DFT results

According to PBEsol on HSE06 bands with spin–orbit coupling, 2H-carborundum [P63mc, hexagonal] ((0001)-plane biaxial strain: +1.5%) has an electron mobility at 300 K (mean over directions) of 1463 cm²/(V s), an electron mobility at 300 K (in the strained plane, on average) of 1197 cm²/(V s), an electron mobility at 300 K (normal to the strained plane) of 1994 cm²/(V s), a hole mobility at 300 K (mean over directions) of 231.4 cm²/(V s), a hole mobility at 300 K (in the strained plane, on average) of 136.5 cm²/(V s) and a hole mobility at 300 K (normal to the strained plane) of 421.4 cm²/(V s). In the lab, unstrained SiC (4H, P63mc) shows an electron mobility of 1020 cm²/(V s) and a hole mobility of 115 cm²/(V s) (298 K).

According to r2SCAN meta-GGA, KCu2Mo2Cl9 [R32, rhombohedral] has a magnetic moment of 0.00 μB/atom.

At the DFT (PBEsol) level, LaHf3N5 [Cm, monoclinic] shows a formation energy of -1.62 eV/atom.

At the r2SCAN meta-GGA level, Hf4NS [P63/mmc, hexagonal] shows a formation energy of -1.24 eV/atom.

At the GFN1-xTB (tight binding) level, cubic gallium(III) arsenide ((001)-plane biaxial strain: -3%) shows an energy relative to the unstrained cell of 12.12 meV/atom and a mean in-plane stress, positive in tension of -2.817 GPa.

According to HSE06 hybrid DFT, BiCdO2I [I4mm, tetragonal] has a calculated least direct gap of 2.75 eV. Experimentally, BiCdO2I (alloy, I4/mmm) has a band gap of 2.52 eV (nanostructure, optical absorption edge).

According to r2SCAN meta-GGA, LiWN2 [P63/mmc, hexagonal] has a density of 9.46 g/cm³, a cohesive energy of 5.47 eV/atom and a states at Fermi level of 0.44 per eV per atom.

At the MS2 level, Al12As9Sb2P [Pm, monoclinic] (remark: doubtful: it includes the strain energy of another functional's geometry) shows an energy of mixing from Al4As3Sb and Al4As3P in the Pmm2 structure of 4.645 meV/atom.

According to DFT (PBE), Yb2NiPb [Amm2, orthorhombic] has a volume of 25.6 Å³/atom.

According to PET-MAD-S 1.6 (machine-learned potential), Rb [Im-3m] has a volume of 93.7 Å³/atom. Experiment gives it a volume of 88.23 Å³/atom (77 K, diffraction).

According to r²SCAN+rVV10, Pm2SnI2 [R-3m] has an exfoliation energy of 12.3 meV/Å².

According to PBEsol+DMFT at 600 K with a fixed double counting, Fe2B7 [C2/m, monoclinic] (double counting: fixed, kelvin: 600) has a magnetic ions' share of the states at the poorer edge of the gap by DMFT, taken as 0 if there is no gap or a wide band sets it of 0.0 %.

At the DFT (PBEsol) level, RbPt2B [P4/mmm, tetragonal] shows a calculated band gap of 0.00 eV.

According to r2SCAN meta-GGA, K2PdSb2 [Cmcm, orthorhombic] has a density of 4.52 g/cm³, an energy above competing phases of 133 meV/atom, a cohesive energy of 2.64 eV/atom and a states at Fermi level of 0.44 per eV per atom.

According to PBEsol on HSE06 bands with spin–orbit coupling, ZnO [F-43m] (-3% uniaxial strain along [111]) has an electron mobility at 300 K (mean over directions) of 302.6 cm²/(V s), an electron mobility at 300 K (along the stress) of 271.4 cm²/(V s) and an electron mobility at 300 K (across the stress, on average) of 318.2 cm²/(V s). Experimentally, unstrained ZnO (wurtzite, P63mc) has an electron mobility of 200 cm²/(V s) (bulk).

At the r2SCAN meta-GGA level, ZrNCl [P4/nmm] (remark: without LO-TO splitting) shows a highest zone-center phonon of 716 cm-1. Measurements on ZrNCl (R-3m) find a highest zone-centre phonon of 601 cm⁻¹ (Raman scattering).

At the DFT (PBEsol) level, Nb3WO8 [C2/m, monoclinic] (+1.5% uniaxial strain parallel to [010]) shows an energy relative to the unstrained cell of 2.174 meV/atom and a uniaxial stress, positive in tension of 4.013 GPa.

At the DFT (PBE) level, ScRuSi [P-62m] shows a volume of 15.5 Å³/atom.

At the DFT (PBEsol) level, wurtzite AlN [P63mc] (at 20 GPa) shows a calculated band gap of 4.81 eV. Experimentally, AlN (wurtzite, P63mc) at ambient pressure has a band gap of 6.23 eV (direct).

According to DFT (PBEsol), Na2HgO2 [I4/mmm, tetragonal] (2.5 GPa) has a change in volume of -4.852 %.

According to r²SCAN+rVV10, BaSeF [Cmce] has a magnetic moment of 0.00 μB/atom.

At the DFT (PBE) level, sodium tetrathioantimonate [Cmc21, orthorhombic] shows a formation energy of -0.77 eV/atom.

According to DFT (PBE), α-cuprous aluminum chloride has a formation energy of -1.21 eV/atom.

According to r²SCAN+rVV10, vacancy-ordered double perovskite Rb2HfBr6 has a Fröhlich coupling α of the electrons of 7.02, a Fröhlich coupling α of the holes of 6.45, a static permittivity behind the polarons of 7.3 and a mean energy of the longitudinal polar phonons of 15 meV.

According to PBE+rVV10L, AlBNAs [R3m] has a volume of 12.6 Å³/atom.

At the r²SCAN+rVV10 level, Li4InI5 [I4/m, tetragonal] shows an electron effective mass of 0.37 m_e.

According to r²SCAN+rVV10, AgTi2VSe6 [P-31m, trigonal] has a largest atomic moment of 1.88 μB, a magnetisation of 0.00 T, a size of the spin polarisation at Fermi level of 0.0 % and a lead of parallel spins over the best other order of -11 meV per magnetic atom.

According to r²SCAN+rVV10, LiSnSb2 [P4/mmm] has a density of 6.15 g/cm³, an energy above competing phases of 72 meV/atom, a cohesive energy of 2.85 eV/atom and a states at Fermi level of 0.39 per eV per atom.

At the r²SCAN+D3(BJ) level, ordered Ga0.5Al0.5N [P3m1, trigonal] ((0001)-plane biaxial strain: +1.2%) shows a hole mass (harmonic mean over directions) of 0.564 m_e.

According to DFT (PBE), Ge3Ir2S3 [R-3, rhombohedral] (spin-restricted) has a density of 7.79 g/cm³ and a cohesive energy of 4.81 eV/atom. Experimentally, IrGe1.5S1.5 (alloy, skutterudite-type) has a density of 8.12 g/cm³ (298 K, X-ray diffraction).

According to r2SCAN meta-GGA, Yb2TlGe2 [P4/mbm, tetragonal] has a density of 9.75 g/cm³, an energy above competing phases of 35 meV/atom, a cohesive energy of 3.40 eV/atom and a states at Fermi level of 0.85 per eV per atom.

According to PET-OMAD-S (machine-learned potential), Cu2GaAlSe4 [I-4] (-1.5% uniaxial strain along [100]) has an energy relative to the unstrained cell of 0.675 meV/atom and a uniaxial stress, positive in tension of -0.650 GPa.